First-principles data

Within r2SCAN+SOC, LuN$_{2}$ (Fm$\bar{3}$m, #225) is found to have a density of states within about 0.2 eV of the Fermi level of 1.215 states/eV per atom, a mean Fermi velocity of 3.473 10⁵ m/s, a Drude plasma energy (mean over directions) of 6.808 eV and a resistivity times mean free path, ρλ (mean over directions) of 5.101 10⁻¹⁶ Ω m². Within harmonic phonons (r2SCAN+U, with PBEsol+U's Born charges), Li$_{9}$Cr$_{2}$F$_{15}$ (P$\bar{3}$, #147) is found to have a lowest optical phonon at Γ (negative if imaginary) by r2SCAN+U of 93 cm⁻¹, a highest phonon at Γ without the LO shift by r2SCAN+U of 652 cm⁻¹, a lowest phonon among the waves that double the cell (negative if imaginary) by r2SCAN+U of 52 cm⁻¹, a most imaginary phonon (negative, or 0 if there is none) by r2SCAN+U of 0 cm⁻¹, a top of the phonon spectrum by r2SCAN+U of 659 cm⁻¹ and a mean phonon frequency by r2SCAN+U of 329 cm⁻¹. Experiment gives CaAl2O4 (P21/c) a volume of 12.73 Å³/atom (diffraction). Within r2SCAN, CaAl$_{2}$O$_{4}$ (I$\bar{4}$, #82) is found to have a volume of 13.6 Å³ per atom. Within PBEsol, matlockite-type SrFCl (remark: without LO-TO splitting) is found to have a highest zone-center phonon of 309 cm⁻¹. Within PBE+D3(BJ), a sheet of Sb2Se2Te (R3m) (1 layer) is found to have a cleavage energy of 0.46 J/m². W$_{2}$Si$_{2}$N$_{5}$ (P3m1, #156) was studied in PBE, where its density equals 8.19 g/cm³, its cohesive energy equals 6.52 eV/atom and its states at Fermi level equals 0.14 per eV per atom. Within vdW-DF3-opt2, Ta$_{2}$Se$_{3}$S$_{3}$ (P2$_{1}$/m, #11) (non-spin-polarized) is found to have a formation energy of -0.78 eV per atom. TiZn2 (R3m) was studied in r2SCAN+D4, where its formation energy equals -0.03 eV per atom.